{"compound": "intermetallic Y2Sc3", "space_group": "#166", "method": "r²SCAN", "energy of formation [eV per atom]": 0.1}
{"compound": "sodium lithium bromide (Na2LiBr3)", "space_group": "#12", "method": "r2SCAN + spin-orbit coupling", "valence spin splitting [meV]": 0.00, "valence spin splitting coefficient α [eV Å]": 0.00, "conduction spin splitting [meV]": 0.00, "conduction spin splitting coefficient α [eV Å]": 0.00}
{"compound": "Mg3WO6", "space_group": "P21/c", "method": "HSE06", "net moment [μB per atom]": 0.0}
{"compound": "cadmium gold plutonium oxide (Cd2AuPuO6)", "space_group": "#12", "method": "r2SCAN+U", "electrons per atom (filled shells, Cd 4d)": 9.9, "band centre from the valence band top (filled shells, Cd 4d) [eV]": -7.33, "electrons per atom (filled shells, Au 5d)": 8.7, "band centre from the valence band top (filled shells, Au 5d) [eV]": -4.12, "electrons per atom (filled shells, Pu 6d)": 1.6, "band centre from the valence band top (filled shells, Pu 6d) [eV]": -4.14}
{"compound": "cesium silver mercury fluoride (Cs2AgHgF6)", "space_group": "#139", "method": "r²SCAN", "theoretical least direct gap [eV]": 0.87, "theoretical band gap with spin-orbit coupling [eV]": 0.75}
{"compound": "Rb2HgSnBr6", "space_group": "R-3", "method": "r2SCAN+rVV10", "electrons per atom (filled shells, Rb 4p)": 6.0, "band centre from the valence band top (filled shells, Rb 4p) [eV]": -10.71, "electrons per atom (filled shells, Hg 5d)": 10, "band centre from the valence band top (filled shells, Hg 5d) [eV]": -6.71, "electrons per atom (filled shells, Sn 5s)": 1.9, "band centre from the valence band top (filled shells, Sn 5s) [eV]": -5.45}
{"compound": "SiO2", "space_group": "P212121", "method": "HSE06", "theoretical least direct gap [eV]": 7.50, "lab value": "SiO2 (P42/mnm): optical gap 8.75 eV (single crystal, 290 K, optical absorption threshold)"}
{"compound": "ScTi3N4", "space_group": "Cmmm", "method": "r²SCAN", "shear modulus [GPa]": 194, "Young's modulus [GPa]": 471, "Poisson ratio": 0.21, "density [g/cm³]": 5.14, "hydrostatic bulk modulus [GPa]": 274, "universal anisotropy index": 0.04}
{"compound": "cobalt phosphide (CoP2)", "space_group": "#14", "system": "p-type carriers", "method": "r2SCAN + spin-orbit coupling", "remark": "The undoped crystal's own electrons and holes change the coefficient by 10 μV/K or more up to 10¹⁹ per cm³ at 600 K and up to 10²⁰ at 900 K, and the second set's often at heavier doping and lower temperature too. Those values hang on the gap, and on giving electrons and holes the same relaxation time. r2SCAN usually makes a gap too narrow. HSE06 gives these bands a gap of 0.77 eV", "highest power factor over relaxation time (300 K) [×10¹⁰ W/(m K² s)]": 18, "highest power factor over relaxation time (600 K) [×10¹⁰ W/(m K² s)]": 46, "highest power factor over relaxation time (900 K) [×10¹⁰ W/(m K² s)]": 66}
{"compound": "silver nickel rhodium fluoride (Ag2NiRhF8)", "space_group": "#10", "method": "r²SCAN", "net moment [μB per atom]": 0.1}
{"compound": "Cr2B", "system": "(010) film, about 7 Å thick, with Mn for the outermost Cr", "method": "r²SCAN", "remark": "doubtful", "net moment [μB per atom]": 0.5}
{"compound": "intermetallic Au3Cu3Ga2", "space_group": "#47", "method": "PET-OMat-S (machine-learned potential)", "energy of formation [eV per atom]": -0.1}
{"compound": "yttrium tin telluride (Y6SnTe5)", "space_group": "#12", "method": "r2SCAN+rVV10", "states at the Fermi level per eV per atom of its element (Y 4d)": 0.78, "states at the Fermi level per eV per atom of its element (Sn 5s)": 0.005, "states at the Fermi level per eV per atom of its element (Sn 5p)": 0.11, "states at the Fermi level per eV per atom of its element (Te 5s)": 0.006, "states at the Fermi level per eV per atom of its element (Te 5p)": 0.074}
{"compound": "sodium barium mercury fluoride (Na4BaHg3F12)", "space_group": "#204", "method": "r²SCAN", "r2SCAN gap without the coupling [eV]": 2.74}
{"compound": "intermetallic Mg3Rh2AuIn3", "space_group": "#189", "method": "r²SCAN", "field gradient Vzz (In) [×10²¹ V/m²]": -7.11, "field gradient's asymmetry (In)": 0.36, "quadrupole coupling size (In) [MHz]": 133, "highest NQR line (In) [MHz]": 21.9}
{"compound": "silicon zirconium oxynitride glass (Zr/(Si+Zr) = 0.09, N/(N+O) = 0.5)", "method": "r2SCAN+rVV10", "remark": "a learned potential made the glass", "density [g/cm³]": 2.95}
{"compound": "lanthanum silver tin selenide (La3AgSnSe7)", "space_group": "#173", "method": "r2SCAN and r2SCAN+rVV10", "electronic permittivity": 8.12, "ionic permittivity": 8.50, "refractive index": 2.85, "birefringence": 0.001, "reflectance below the gap": 0.231, "electronic polarisability [Å³ per formula unit]": 53.5}
{"compound": "titanium nitride (Ti3N4)", "space_group": "#166", "system": "in the unit cell of Hf3N4", "method": "PBEsol", "lowest optical phonon at the zone centre (negative if imaginary) [cm⁻¹]": -318.0}
{"compound": "hexagonal WC", "space_group": "#187", "system": "+2.4% axial strain along [0001] at fixed cross-section", "method": "optPBE-vdW", "lowest optical phonon at the zone centre (negative if imaginary) [cm⁻¹]": 498.7}
{"compound": "luzonite Ga3AlAs4", "space_group": "P-43m", "system": "holes", "method": "HSE06 + spin-orbit coupling", "Seebeck coefficient at 900 K (doping 1e+18 per cm³) [μV/K]": 633, "Seebeck coefficient at 900 K (doping 1e+19 per cm³) [μV/K]": 436, "Seebeck coefficient at 900 K (doping 1e+20 per cm³) [μV/K]": 249, "Seebeck coefficient at 900 K (doping 1e+21 per cm³) [μV/K]": 109}
{"compound": "Sr2CrNbO6", "space_group": "Fm-3m", "system": "(111) surface, ending in half a plane of Cr over SrO3, from the bulk band edges", "method": "r2SCAN+U", "surface electron affinity [eV]": 1.9}
{"compound": "Cu4O(PO4)2", "space_group": "Pnma", "method": "r²SCAN", "mean on site force constant (Cu) [N/m]": 199, "mean on site force constant (P) [N/m]": 948, "mean on site force constant (O) [N/m]": 327}
{"compound": "Mg2NiO3", "space_group": "C2/m", "method": "GW (G0W0 from r2SCAN)", "theoretical band gap [eV]": 5.5}
{"compound": "intermetallic KAu3Sn3", "space_group": "#59", "system": "(010) face, 11.5-Å-thick slab", "method": "LDA", "surface energy [J/m²]": 0.9}